DFT results

PBE run on rubidium iron chloride (Rb2FeCl6) (I4/mmm, #139) finished: volume per atom = 29 Å^3/atom
r²SCAN run on lanthanum iron cobalt boride (LaFe6Co6B6) (R-3m, #166) finished: volume per atom = 10 Å^3/atom
vdW-DF-cx run on NiAs-type TeZr finished: volume per atom = 24 Å^3/atom [measured: volume = 22.75 Å³/atom (diffraction)]
MACE-MPA-0 (machine-learned potential) run on Ni-Cu-In compound Ni3CuIn2 (P-6m2, #187) finished: volume per atom = 16 Å^3/atom
r2SCAN+rVV10 run on sodium radium barium oxide (NaRaBaO) (Cmm2, #35) finished: volume per atom = 46 Å^3/atom
PBEsol run on MgAgAs-type LuNiSb finished: volume per atom = 20 Å^3/atom [measured: volume = 20.04 Å³/atom (diffraction)]
r²SCAN run on zinc-blende GaAs (F-43m), at 1 GPa finished: volume per atom = 22 Å^3/atom [measured: GaAs (F-43m) at ambient pressure: volume = 22.59 Å³/atom (diffraction)]
Tersoff (force field) run on SiGe (P-6m2) finished: volume per atom = 21 Å^3/atom
r2SCANh run on CuDyOSe (P4/nmm, #129) finished: volume per atom = 16 Å^3/atom
PBEsol run on barium zinc molybdenum oxide (Ba2ZnMoO6) (Fm-3m, #225) finished: volume per atom = 13 Å^3/atom
PBEsol run on rubidium oxide (RbO2) (I4/mmm, #139) finished: volume per atom = 19 Å^3/atom [measured: volume = 21.23 Å³/atom (diffraction)]
r2SCAN+D4 run on Ga3Sb2H3 (P21) finished: volume per atom = 19 Å^3/atom